First-principles data

formula	symmetry	case	functional	remark	result	experiment
intermetallic Ta5VSn6	C2/m, No. 12	-	PET-MAD-S 1.6 (machine-learned potential)	-	polycrystalline shear wave velocity 2.570 km/s; Debye temperature from elastic constants 301.2 K	-
cesium hydrogen sulfide	I4/m, No. 87	-	DFT-r2SCAN	-	volume per atom 26.3 Å^3/atom	-
Ti3PtC2 (titanium platinum carbide)	P63/mmc, No. 194	-	r2SCAN+SOC	-	density of electronic states g(E) within roughly 0.4 eV on either side of the Fermi level 0.503 states/eV per atom	-
Rb2CoF4 (rubidium cobalt fluoride)	I4/mmm, No. 139	-	PBEsol+DMFT	-	calculated electronic band gap 5.71 eV	-
Cs2LiP (cesium lithium phosphide)	Cmcm, No. 63	-	DFT-HSE06	-	calculated minimum direct band gap 1.78 eV; calculated energy gap including spin-orbit interaction 1.78 eV	-
cupric selenite	P-1, No. 2	at 4 GPa	HSE06+D3(BJ)	not the ground state	net magnetization 0.20 μB/atom	CuSeO3 (Pnma) at ambient pressure: saturation moment per atom 0.14 μB (powder, magnetometry)
CaAgO2 (calcium silver oxide)	C2/m, No. 12	-	DFT-r2SCAN	-	volume per atom 13.4 Å^3/atom	-
Fr2CaH4 (francium calcium hydride)	I4/mmm, No. 139	-	DFT-r2SCAN	-	centroid of the Fr-projected phonon DOS 42 1/cm; centroid of the Ca-projected phonon DOS 163 1/cm; centroid of the H-projected phonon DOS 671 1/cm	-
intermetallic Mg2Co2Al	Immm, No. 71	-	r2SCAN+SOC	-	m_L(Co) with spins along the c direction 0.064 μB; Co orbital moment for magnetization along the b axis 0.047 μB	-
aluminium tetraoxycarbide	Cmc21, No. 36	Mg replacing Al, site 4a at 0 0.06 0	r2SCAN with HSE06 band edges	further charges may be stable	zero-phonon transition energy for electron capture by the q = 0 defect 2.58 eV; reorganisation energy λ for electron capture by a centre of charge 0 0.88 eV; average phonon energy for electron capture in charge state 0 78 meV; S (Huang–Rhys, lower bound) for e⁻ capture at q = 0 11.2; classical electron capture barrier ΔE_b (initial charge 0) 0.83 eV; peak photon energy emitted if electron capture by the 0 charge state is radiative 1.70 eV	-
BaNiGe (barium nickel germanide)	P4/nmm, No. 129	on the lattice of CaNiGe	DFT-r2SCAN	doubtful	unscreened plasma frequency along c 2.751 eV	-
K4SnGeSe6	P1, No. 1	-	r2SCAN+rVV10	-	n(K 3p) per atom summed over filled states 6.0; band center ε_3p − E_VBM of occupied K states -12.98 eV; n(Sn 5s) per atom summed over filled states 1.2; band center ε_5s − E_VBM of occupied Sn states -7.55 eV; n(Sn 5p) per atom summed over filled states 2.1; n(Ge 4s) per atom summed over filled states 1.3	-
intermetallic Ag13Ga5	Pm, No. 6	-	DFT-r2SCAN	-	NN Ag–Ga separation 2.69 Å; shortest Ag–Ag distance 2.76 Å	-
Rb2MnCl4	I4/mmm	-	r2SCAN+U+rVV10 shifted to the HSE06 gap	-	zero-frequency electronic refractive index 1.66; optical dielectric constant 2.76; refractive index n (λ = 589 nm) 1.68; long-wavelength birefringence 0.006; Δn(589 nm) 0.008; ν_d 43	electronic permittivity 2.6 (K2NiF4 type, in the basal plane, 300 K, far-infrared reflectivity)
K2WO4	C2/m	-	DFT-r2SCAN	-	electron density-of-states effective mass 0.61 mₑ; effective density of states in the conduction band at room temperature 1.2e+19 per cm³; energy difference between the first and second conduction bands 0.25 eV; m_h 4.0 mₑ; hole DOS effective mass 3.6 mₑ; effective density of states for holes at room temperature 1.7e+20 per cm³	-
intermetallic Fe2Mn3Pd4	C2/m, No. 12	-	DFT-r2SCAN	not the ground state	volume per atom 14.6 Å^3/atom	-
LaNiBN	P4/nmm	-	DFT-r2SCAN	-	phonon free energy at 50 K 59 meV per atom; phonon free energy at 100 K 57 meV per atom; phonon free energy at 200 K 46 meV per atom; phonon free energy at 298 K 26 meV per atom; phonon free energy at 600 K -72 meV per atom; phonon free energy at 1000 K -258 meV per atom	-
IrSbS	Pbca, No. 61	Sb-site vacancy	r2SCAN with HSE06 band edges	further charges may be stable	(-/0) acceptor level above the valence band 1.11 eV; (-/0) acceptor level below the conduction band 0.97 eV; (2-/-) double acceptor level above the valence band 1.52 eV; (2-/-) double acceptor level below the conduction band 0.56 eV	-
a-SiO2/largely crystalline HfO2 with a layer of (Ta,Sn)O_x, Ta:Sn = 75:25	-	-	r2SCAN with HSE06's opening	a learned potential made the glass	calculated band gap of the slab 4.102 eV	-
intermetallic NbRh5In4	P4/mmm, No. 123	-	MACE-MPA-0 (machine-learned potential)	-	frequency of the lowest Γ-point optical mode (negative values denote imaginary frequencies) 46.19 1/cm	-
CdZn3S4	P-43m	Cr on Zn's site	r2SCAN with HSE06 band edges	further charges may be stable	number of unpaired electrons in the +2 charge state 2; number of unpaired electrons in the +1 charge state 3; number of unpaired electrons in the 0 charge state 4; number of unpaired electrons in the -1 charge state 5	-
Cd5(BO3)3F	Cm, No. 8	p-type carriers	r2SCAN+SOC	The holes are so heavy that they may hop rather than move in bands, which the calculation assumes	Seebeck coefficient at room temperature and a carrier concentration of 1e+18 cm⁻³ 774 uV/K; Seebeck coefficient at room temperature and a carrier concentration of 1e+19 cm⁻³ 576 uV/K; Seebeck coefficient at room temperature and a carrier concentration of 1e+20 cm⁻³ 377 uV/K; Seebeck coefficient at room temperature and a carrier concentration of 1e+21 cm⁻³ 176 uV/K	-
LiAg4F5 (lithium silver fluoride)	I4, No. 79	-	DFT-HSE06	-	calculated minimum direct band gap 1.65 eV	-
MgFeP2O7	P-1, No. 2	-	DFT-HSE06	-	calculated minimum direct band gap 4.27 eV	-
C15H17N3O4S	P21, No. 4	-	r2SCAN+SOC	-	valence-band spin-splitting energy 0.00 meV; magnitude of the conduction-band spin splitting 0.00 meV	-
Fe2Mo3O8	Cmc21	-	r2SCAN+U	-	highest spin moment in any atom-centred sphere 3.45 μB; mean spin-splitting energy over the uppermost 1 eV of the occupied bands 0.004 eV; average spin splitting in the lowest 1 eV of unoccupied states 0.004 eV; energy of the most stable non-altermagnetic spin configuration with respect to the most stable altermagnetic one 0.3 meV per magnetic atom	Fe2Mo3O8 (P63mc): ordered moment 4.6 μB (for Fe, 4.2 K, neutron powder diffraction)
ordered LaGa0.75Al0.25	Pmm2, No. 25	-	DFT-r2SCAN	-	cohesive energy 4.10 eV atom⁻¹; density 5.78 g/cm³	-
intermetallic ThScZn2Ga2	P-3m1, No. 164	-	DFT-r2SCAN	-	imaginary part of the dielectric constant due to interband transitions at 3 eV 16; imaginary part of the dielectric constant due to interband transitions at 5 eV 11	-
tungsten(IV) telluride	R3m, No. 160	-	rVV10	-	frequency of the lowest Γ-point optical mode (negative values denote imaginary frequencies) 116.2 1/cm	-
intermetallic CaRh2Al2	P4/nmm, No. 129	-	DFT-r2SCAN	-	imaginary part of the dielectric constant due to interband transitions at 3 eV 9.1; imaginary part of the dielectric constant due to interband transitions at 5 eV 4.2	-
RbIrNbO6 (rubidium iridium niobium oxide)	P2, No. 3	-	DFT-r2SCAN	the magnetic order is undecided	maximum magnetic moment on an individual atom 1.04 μB; J_s 0.13 T; energy change from FM to the most stable non-FM ordering -11 meV per magnetic atom	-
Rb3U3ZrS8 (rubidium uranium zirconium sulfide)	R-3m, No. 166	-	r2SCAN+rVV10	-	calculated energy gap including spin-orbit interaction 0.00 eV	-